Crystal & Space group & Case & measured & Method & Remark & Result \\
\hline
VAsO4 & Cmcm, no. 63 & - & - & r²SCAN+U & - & formation energy -1.9 eV/atom \\
MnAgAs & P4/nmm, no. 129 & - & - & r²SCAN+rVV10 & - & density-of-states mass of the electrons 0.13 mₑ; electron mass in the lightest direction 0.11 mₑ; electron mass in the heaviest direction 0.23 mₑ; electrons' distance to the next band at their edge 1.24 eV; density-of-states mass of the holes 1.78 mₑ; hole mass in the lightest direction 1.04 mₑ \\
MnS2O7 & C2, no. 5 & - & - & r²SCAN+rVV10 & - & largest atomic moment 4.24 μB; magnetisation 0.00 T; lead of parallel spins over the best other order -5 meV per magnetic atom \\
ZnIn2SeS2 & P3m1, no. 156 & - & - & r²SCAN+rVV10 & - & electron effective mass 0.16 m_e \\
Na4Mo3S8 & R3m, no. 160 & - & - & DFT (LDA) & - & formation energy -0.9 eV/atom \\
ScInSi2Se6 & R3, no. 146 & - & - & r²SCAN+rVV10 & - & volume 25 Å³/atom \\
Ge2Bi2Te5 & Cm, no. 8 & uniaxial strain ∥ [010]: -3%, transverse dimensions constant & - & DFT (PBEsol) & doubtful & calculated band gap 0.4 eV \\
orthorhombic lanthanum gallate & - & - & density 7.208 g/cm³ (perovskite, from unit-cell volume) & DFT (r2SCAN) & - & density 7.21 g/cm³; energy above competing phases -16 meV/atom; cohesive energy 6.02 eV/atom \\
TaNi2Be & Fm-3m & - & - & DFT (r2SCAN) & - & density 10.73 g/cm³; energy above competing phases 150 meV/atom; cohesive energy 5.49 eV/atom; states at Fermi level 0.82 per eV per atom \\
ScV3O6 & P1, no. 1 & - & - & r²SCAN+U & - & volume 11 Å³/atom \\
stishovite (silica) & P42/mnm, no. 136 & -1% [110] uniaxial strain & unstrained SiO2 (P42/mnm): volume 7.75 Å³/atom (diffraction) & PBEsol+D3(BJ) & - & volume 8 Å³/atom \\
Lu2ScSe4 & Cmmm, no. 65 & - & - & r²SCAN+rVV10 & - & density 6.98 g/cm³; energy above competing phases 8 meV/atom; cohesive energy 5.48 eV/atom; states at Fermi level 0.26 per eV per atom \\